PET-OMAD-S (machine-learned potential) predicts that ordered In0.25Al0.75P (space group I-42m, tetragonal) has a formation enthalpy of -0.47 eV per atom.

When ZnSe (F-43m) is measured, the volume is 22.76 Å³/atom (diffraction). DFT (r2SCAN) predicts that ZnSe (space group Fm-3m) has a V/N of 18.8 Å³/atom.

DFT (PBEsol) gives HfSiC2 (space group R3m, rhombohedral) (remark: doubtful) a mean electronic dielectric constant ε_∞ of 12.20 and a direction-averaged n(0) of 3.493.

r2SCAN+U gives CoNa3F6 (space group P2_1/c, monoclinic) a crystallographic density D_x of 3.31 g cm⁻³ and a ΔE vs. competing phases of -31 meV/atom.

Measurements on unstrained SrO (rock-salt, Fm-3m) find a density of 5.1 g/cm³. DFT (PBEsol) predicts that rock-salt SrO (-2% (001) biaxial strain) has a crystallographic density D_x of 5.271 g cm⁻³, an average distance from each atom to its closest neighbor of 2.510 angstrom, a minimum first-shell coordination distance d_min of Sr of 2.510 angstrom, a d_max from Sr to its first coordination shell of 2.590 angstrom and an out-of-plane strain normal to (001) of 1.124 %.

DFT (PBEsol) gives Ti3AlGe (space group Pm-3m) a min. optical phonon freq. at Γ (imag. as negative) of -123.6 cm-1.

DFT (r2SCAN) gives calcium oxyapatite (Ca10O25P6) a crystallographic density D_x of 3.09 g cm⁻³, a ΔE vs. competing phases of 3 meV/atom and a cohesive energy E_c of 5.88 eV per atom.

DFT (PBE) gives beta-Sn (space group I41/amd) a magnetization M of 0.00 Bohr magnetons per atom.